Simulation summary

Formula	Space group	System	Theory	Remark	Result	measured
HfSeTe	#156	atomically thin sheet, 4 layers	PBE+D3(BJ)	-	cleavage energy 0.48 J/m²	-
Na2Se4SiTl2	#4	-	r²SCAN+rVV10	-	calculated least direct gap 2.06 eV	-
SnSe, doped with 10^17 cm⁻³ Na, grown at 490 °C with anion share 1	-	-	VASP (PBEsol)	-	log10 of the holes per cm³ 20.08; acceptor level 0.00147 eV; log10 of the compensating charge per cm³ 13.33; supersaturation -0.711 eV	-
Pd	Fm-3m	-	PW91	doubtful	density of states within about 0.4 eV of the Fermi level 1.593 states/eV per atom	-
CuNb2Ru	#123	-	r²SCAN	-	elastic Debye temperature 306.0 K	-
RhY2	#140	-	GGA-PBE	-	net moment 0.00 μB per atom	-
BaCuLuSe3	#63	-	GGA-PBE	-	energy of formation -1.55 eV per atom	-
MnNiO4V	#74	-	r²SCAN+U	-	largest atomic moment 3.98 μB; magnetisation 0.00 T; lead of parallel spins over the best other order -11 meV per magnetic atom	-
β-copper gallium oxide	-	-	r²SCAN+rVV10	-	density 5.87 g/cm³; energy above competing phases 186 meV/atom; cohesive energy 4.58 eV/atom	CuGaO2 (R-3m): density = 6.034 g/cm³ (X-ray)
BrIPb	#156	atomically thin sheet, 1 layer	rev-vdW-DF2	-	cleavage energy 0.18 J/m²	-
Pr2MgReO6	P21/c	-	r²SCAN	4f moments left out	largest atomic moment 1.41 μB; magnetisation 0.00 T; lead of parallel spins over the best other order -13.4 meV per magnetic atom	-
HfN3Ti2	#164	-	GGA-PBEsol	-	lowest optical phonon at the zone centre (negative if imaginary) 146.5 cm⁻¹; resistivity from phonons at 300 K (in the basal plane) 18.82 μΩ cm; resistivity from phonons at 300 K (along c) 17.22 μΩ cm; electron-phonon coupling constant λ 0.652; electrons' mean free path at 300 K 4.572 nm	-
K2O5SiTi	#12	compare: mixture	RPBE against the same mixture	-	energy in RPBE above the mixture of its competing phases -52 meV per atom	-
OsO2	P42/mnm	-	GGA-PBEsol	-	density of states within about 0.2 eV of the Fermi level 0.482 states/eV per atom; shear modulus (Hill average) 94.76 GPa; Young's modulus (Hill average) 258.3 GPa; elastic constant C11 332.9 GPa; elastic constant C12 298.8 GPa; elastic constant C13 240.1 GPa	-
Ag3Co2F10	#2	-	r²SCAN	the magnetic order is undecided	largest atomic moment 3.00 μB; magnetisation 0.00 T; lead of parallel spins over the best other order -19 meV per magnetic atom	-
Nb3O6Sr	#155	-	GGA-PBEsol	-	density 5.54 g/cm³; states at Fermi level 0.23 per eV per atom	-
β-zirconium nitride chloride	-	atomically thin sheet, 1 layer	r²SCAN+D3(BJ)	-	cleavage energy 0.27 J/m²	-
CdCs2Hg2Te4	#72	-	r²SCAN+rVV10	-	energy given off on taking up O2 3.62 eV per molecule; mass that the first step takes up as O2 5.0 %	-
O2RbSm	#166	-	GGA-PBE	-	density 5.97 g/cm³; energy above competing phases -86 meV/atom	-
InO16Sb4Y3	#3	temperature: 300, carriers: electrons, doping: 19	r²SCAN's bands with HSE06's correction to the gap (with spin-orbit coupling)	-	calculated band gap with spin-orbit coupling 4.05 eV	-
B2 RuGa	Pm-3m	-	r²SCAN	-	density of states within about 0.2 eV of the Fermi level 0.835 states/eV per atom; mean Fermi velocity 5.086 10⁵ m/s; shear modulus (Hill average) 104.6 GPa; Young's modulus (Hill average) 272.0 GPa; elastic constant C11 335.0 GPa; elastic constant C12 172.3 GPa	-
Sc2InAlN4	R-3m	-	PET-OMAD-S (machine-learned potential)	-	elastic constant C44 96.58 GPa; Poisson's ratio (Hill average) 0.261; longitudinal speed of sound in a polycrystal 8.056 km/s; transverse speed of sound in a polycrystal 4.578 km/s; elastic Debye temperature 685.7 K	-
MoN2Ti	#187	on the lattice of HfTiN2	GGA-PBEsol	-	resistivity times mean free path, ρλ (in the basal plane) 8.721 10⁻¹⁶ Ω m²; resistivity times mean free path, ρλ (along c) 7.952 10⁻¹⁶ Ω m²	-
γ-tin(II) fluoride	-	-	optB86b-vdW	-	density 4.87 g/cm³; energy above competing phases -36 meV/atom	SnF2 (monoclinic, C2/c): density = 4.85 g/cm³
Al2MgO6Te	#148	-	r²SCAN+rVV10	-	bulk modulus 70 GPa	-
SiI2	P-3m1	-	rev-vdW-DF2	-	net moment 0.00 μB per atom	-
LaPdPb	P-62m	-	phonons alone in r²SCAN, at 300 K	-	mean free path of electrons at 300 K in r2SCAN 9.1 nm	-
Ba3Al5	P63/mmc	-	GGA-PBE	-	net moment 0.00 μB per atom	-
AgAl	#156	-	r²SCAN	-	volume 16.5 Å³ per atom	AgAl (R-3m): volume = 17.18 Å³/atom (diffraction)
KBaAs	P63/mmc	-	r²SCAN+rVV10	-	net moment 0.00 μB per atom	-
Mo3S4Se2	#189	-	HSE	-	calculated band gap 1.79 eV	-
AlGa2P2Sb	#156	on the lattice of Ga2AlAs2Sb	GGA-PBEsol	-	bulk modulus 49 GPa	-